Simulation summary

r²SCAN predicts that orthorhombic Ti4PtN2 in Cmcm has a maximum ρλ over the transport axes of 26.2 ×10⁻¹⁶ Ω m².

r²SCAN predicts that monoclinic Hf3BSe3 in P21/m has a plasma frequency of 2.52 eV, a square root of the mean-square Fermi velocity of 4.77 ×10⁵ m/s, a ρλ of 38.9 ×10⁻¹⁶ Ω m², a smallest principal plasma frequency of 1.47 eV, a max. plasma freq. of 3.84 eV and a resistivity scaling figure of merit ρλ for the best axis of 17.6 ×10⁻¹⁶ Ω m².

r²SCAN predicts that monoclinic Sr2Mg2Ga in C2/c has a mean Sr Bader volume of 24.5 Å3, a mean Mg Bader volume of 25.4 Å3 and a mean Ga Bader volume of 55.1 Å3.

BLYP gives the (110) surface of TaAu2Cu in P4/mmm (4.1 Å film) (remark: doubtful: it includes the strain energy of another functional's geometry) an E_surf of 1.15 J m⁻².

r²SCAN+rVV10 gives C8H2Mn2O6 in R-3 a band-gap shift per unit pressure of -190 meV/GPa, a theoretical change in band gap per unit volumetric strain of 4.17 eV, a theoretical direct-gap volume deformation potential aV of 4.17 eV, a volume dependence of the magnetic moment, ∂ln m/∂ln V of 0.02 and a B of 21.9 GPa.

HSE predicts that BaCr2O4 in Pmmn has a high-frequency relative permittivity of 4.06, an optical refractive index of 2.01, a birefringence of 0.111, a R (below Eg) of 0.113 and an αel of 11.4 Å³ per formula unit.

r²SCAN gives rhombohedral CoPdPt2 in R3m a first-neighbor distance r(Co–Pt) of 2.60 Å and a dNN(Pd–Pd) of 2.73 Å.

GGA-PBEsol gives Ce2CuRuSi2 in P-4m2 (-0.75% biaxial strain in the (001) plane) a lattice strain Δd/d0 of the (001) planes of 0.743 %.

r²SCAN predicts that trigonal BiPdSbO6 in P-31c has an electric field gradient Vzz at Bi of -12.7 ×10²¹ V/m², an EFG asymmetry parameter η at the Bi site of 0.00, an abs(CQ) for Bi of 129 MHz, a Bi NQR frequency ν_NQR (highest line) of 21.5 MHz, an electric field gradient Vzz at Sb of 5.75 ×10²¹ V/m² and an EFG asymmetry parameter η at the Sb site of 0.00.

HSE06+SOC gives orthorhombic BaSrMgAsP in Cmc21 a 900 K intrinsic carrier concentration of 3.9e+15 per cm³.

r²SCAN+rVV10 gives Fm-3m PbSe(110) on P21/c Ba2TiO4(10-1) a W_sep of 0.80 J m⁻², a shortest nearest-neighbour distance across the interface of 2.29 Å and an interface dipole of 1.29 eV.

r²SCAN gives orthorhombic Sc5In2Si2 in Cmce a maximum ρλ over the transport axes of 43.3 ×10⁻¹⁶ Ω m².

r²SCAN+rVV10 predicts that C11H15N3O2 in C2/c has a first-neighbor distance r(C–H) of 1.09 Å, a first-neighbor distance r(C–O) of 1.22 Å, a first-neighbor distance r(C–N) of 1.33 Å and a dNN(C–C) of 1.39 Å.

r²SCAN+U and HSE06 predicts that monoclinic VMo2S4 in C2/m has a static dielectric constant ε0 of 13.1.

r²SCAN predicts that tetragonal TiMnRh2 in P4/mmm has a mean Ti Bader volume of 9.0 Å3, a mean Mn Bader volume of 11.2 Å3 and a mean Rh Bader volume of 18.9 Å3.

r²SCAN predicts that TbPtIn in P-62m has a density of electronic states at εF of 0.81 per eV per atom.

r²SCAN gives a neutral O vacancy in rhombohedral BaNb2V2O11 in R-3m (O-rich) an E_f of 4.61 eV.

MACE-MPA-0 (machine-learned potential) gives B2 IrAl a formation energy per atom of -0.96 eV/atom. Measurements on it find a formation enthalpy of -0.961 eV per atom (by direct synthesis calorimetry).

r²SCAN+rVV10 shifted to the HSE06 gap predicts that monoclinic Cs6Br3ClF2 in C2/m has a long-wavelength refractive index of 1.62, a high-frequency relative permittivity of 2.62, a n(589 nm) of 1.64, a long-wavelength Δn of 0.014, a refractive-index anisotropy at 589 nm of 0.015 and an Abbe no. of 43.

r²SCAN predicts that Pt6AuZn in P4/mmm has a dNN(Pt–Pt) of 2.74 Å, a first-neighbor distance r(Pt–Zn) of 2.74 Å and a first-neighbor distance r(Pt–Au) of 2.78 Å.

vdW-DF2 predicts that orthorhombic VIrRhZn in Imm2 has an average volume per atom of 14.9 Å³/atom.

r²SCAN predicts that rock-salt cadmium monoxide has a mass density of 8.18 g/cm³ and a cohesive energy of 3.21 eV/atom. In the lab, it shows a density of 8150 kg/m³ (cubic, 298 K) and a cohesive energy of 3.2 eV per atom (rocksalt).

r²SCAN+U gives monoclinic K3Cu2NiF9 in C2 a largest sphere-integrated spin magnetic moment of 1.72 μ_B.

r²SCAN gives monoclinic AgCu4F8 in C2/m a mass density of 4.45 g/cm³.